Calculated properties

Formula; Symmetry; System; Functional; Remark; Result; lab value
Mo₄Nb₃Ti₂; P-3m1; (10-12) slab; r²SCAN+rVV10; -; γ_surf 2.97 J/m²; -
cubic niobium-germanium(110) with a β-W(110) overlayer, coincidence cell 2; -; -; r²SCAN+rVV10; -; "interface separation energy 6.48 J/m²; shortest distance across the interface 2.55 angstrom; ΔΦ (W relative to Nb₃Ge) -0.315 eV"; -
InMg₂CuS₄; I-42m; Cu-on-Mg antisite defect; r²SCAN with HSE06 band edges; -; "unpaired electron count at charge 0 1; unpaired electron count at charge -1 0.00"; -
ReRh2; Cmcm; -; SevenNet-0 (machine-learned potential); -; formation energy per atom -0.10 eV per atom; -
niobium metal (Nb); -; +1.6% biaxial strain in the (110) plane, other dimensions held; r²SCAN; -; "DOS within ~0.2 eV of E_F 1.526 states/eV per atom; average Fermi velocity 5.568 10⁵ m/s; E_strained − E_unstrained 9.028 meV per atom; mean in-plane normal stress in the tension-positive convention 5.529 GPa"; -
AuCuCs₄P₂; C2/m; -; r²SCAN+rVV10 shifted to the HSE06 gap; -; "calculated absorption onset energy minus bandgap 0.22 eV; photon energy at which the direct absorption coefficient reaches 10 μm⁻¹ 2.20 eV; optical absorption coefficient for vertical transitions at a wavelength of 589 nm 8.6 per μm; limiting efficiency of a 0.5-micrometre-thick solar cell based on the direct absorption spectrum 25.2 %"; -
c-boron nitride; -; complex formed by a vacancy on the N sublattice and H at an interstitial site; HSE; "v_N–H_i(-1) can rearrange into a lower defect; v_N–H_i can rearrange into a lower defect; v_N can rearrange into a lower defect"; association energy (positive = bound) for n-type limit, E_F = E_c 3.05 eV; -
Mo2RuPd; I4/mmm; -; r²SCAN; -; "nearest-neighbour spacing d(Mo–Mo) 2.75 angstrom; first-neighbor distance r(Ru–Pd) 2.75 angstrom"; -
In2Al2N3As; Cmm2; -; HSE12; -; calculated electronic band gap 0.18 eV; -
LaAgC₂O₆; C2/c; hole transport; HSE06 + SOC; The holes are so heavy that they may hop rather than move in bands, which the calculation assumes; "Seebeck coefficient α for a doping density of 1e+18/cm³ at 900 K 831 μV K⁻¹; Seebeck coefficient α for a doping density of 1e+19/cm³ at 900 K 632 μV K⁻¹; Seebeck coefficient α for a doping density of 1e+20/cm³ at 900 K 433 μV K⁻¹; Seebeck coefficient α for a doping density of 1e+21/cm³ at 900 K 230 μV K⁻¹"; -
orthorhombic germanium(II) sulfide; Pnma; -; HSE; -; calculated E_g^dir 1.70 eV; smallest direct gap 1.7 eV (single crystal, 20 K, photoreflectance)
LiSi₂Sb₃; Imm2; -; HISS; doubtful; calculated electronic band gap 0.22 eV; -
carbon dioxide (CO₂); Pbcn; at 1.5 GPa; HSE06+D3; -; calculated electronic band gap 8.44 eV; -
AuMgSr₂; P4/mmm; (110) slab, 8.1 Å film; HSE; -; calculated electronic band gap 0.00 eV; -
Bi₂Cs₄O₅; Cm; -; HSE; -; "calculated E_g^dir 3.93 eV; calculated SOC-corrected band gap 3.85 eV; calculated SOC-corrected minimum direct gap 3.88 eV"; -
In₄Cu₂Sr; Pnma; -; r²SCAN; -; "ħω_p 4.47 eV; root mean square (RMS) electron velocity on the Fermi surface 7.40 ×10⁵ m/s; ρ_0 × λ 19.3 ×10⁻¹⁶ Ω m²; lowest plasma frequency ω_p 3.49 eV; maximum plasma frequency 5.48 eV; ρλ product along the best axis 13.1 ×10⁻¹⁶ Ω m²"; -
titanium on top of diamond(110); -; -; r²SCAN with HSE06 band edges; this method failed its lab check; "electron barrier height 4.40 eV; hole barrier height 0.90 eV"; -
In₂SiCl₆; Fm-3m; start: r²SCAN; GW (G₀W₀@r²SCAN); -; calculated electronic band gap 4.20 eV; -
InSb₂S₄F; C2/m; -; HSE06 + SOC; -; "thermoelectric power of the undoped crystal along its lowest-resistivity direction at 900 K -588 μV K⁻¹; S (undoped, second-best conducting axis, 900 K) -904 μV K⁻¹; thermopower S at 900 K (undoped, direction of third-highest electrical conductivity) -156 μV K⁻¹"; -
RuTaAs; F-43m; +3% biaxial strain in the (111) plane, other dimensions held; HSE; -; calculated electronic band gap 0.89 eV; -
Sc4FeAl3; P4/mmm; -; r²SCAN; -; mean atomic volume 18.6 Å^3/atom; -
Sr₆SbP₃; P2₁/m; -; r²SCAN + SOC; The undoped crystal's own electrons and holes change the coefficient by 10 μV/K or more up to 10¹⁸ per cm³ at 900 K, and the second set's often at heavier doping and lower temperature too. Those values hang on the gap, and on giving electrons and holes the same relaxation time. r2SCAN usually makes a gap too narrow. HSE06 gives these bands a gap of 1.28 eV; "electrical conductivity per relaxation time σ/τ of the undoped material in its most conductive direction at 600 K 0.00041 ×10¹⁸ per Ω m s; electrical conductivity per relaxation time σ/τ of the undoped material in its most conductive direction at 900 K 0.029 ×10¹⁸ per Ω m s; σ_2/τ (undoped, 600 K) 4.4e-05 ×10¹⁸ per Ω m s; σ_2/τ (undoped, 900 K) 0.0022 ×10¹⁸ per Ω m s; undoped σ/τ along the least conducting axis at 600 K 3.7e-05 ×10¹⁸ per Ω m s; undoped σ/τ along the least conducting axis at 900 K 0.0019 ×10¹⁸ per Ω m s"; -
BiAgK₂; Cmcm; -; r²SCAN+rVV10; without LO-TO splitting; highest optical phonon frequency at Γ 171 cm⁻¹; -
amorphous Al3O3N; -; La on Al's site, mean over sites; HSE; "this method missed its lab check in oxides; a learned potential made the glass; only 3 of 6 sites gave a value"; "vertical level position in the gap measured from E_V, charge change +1 to 0 2.25 eV; vertical CTL (+1 → 0) depth from the CBM 2.35 eV"; -
AgCo₃TaTi; R3m; on the lattice of TiTaCo3Cu; GGA-PBEsol; -; calculated electronic band gap 0.00 eV; -
AlIn₆Mg₅; Immm; (001) slab, 6.8 Å film; GGA-PBEsol; -; DOS within ~0.2 eV of E_F 0.565 states/eV per atom; -
tetragonal copper gallium telluride (110)/cubic indium phosphide (110) heterojunction; -; -; r²SCAN+rVV10; -; VBO (CuGaTe₂ relative to InP) 0.86 eV; -
La5CuTi2O7S5; Pnma; -; r²SCAN; -; "energy above the hull (EAH) 0.0 meV per atom; cohesive energy 6.37 eV per atom; density 5.33 g/cm^3"; -
C₃H₅N₉O₃; P2₁; -; r²SCAN+rVV10; -; formation energy per atom -0.03 eV per atom; -
gallium(III) nitride (GaN); -; complex formed by Ge on the Ga site and Ge on the Ga site; HSE; -; association energy (positive = bound) for (Ge_Ga–Ge_Ga)•• formed from Ge_Ga• + Ge_Ga• -0.51 eV; -
α1-Cr2P2O7; C2/c; -; r²SCAN+U; -; "mean atoms-in-molecules (AIM) basin volume for Cr 11.8 Å^3; mean atoms-in-molecules (AIM) basin volume for P 2.8 Å^3; mean atoms-in-molecules (AIM) basin volume for O 14.6 Å^3"; -
MgZnLa2Sn2; Immm; -; HSE; -; Debye temperature Θ_D from the average sound velocity 269.1 K; -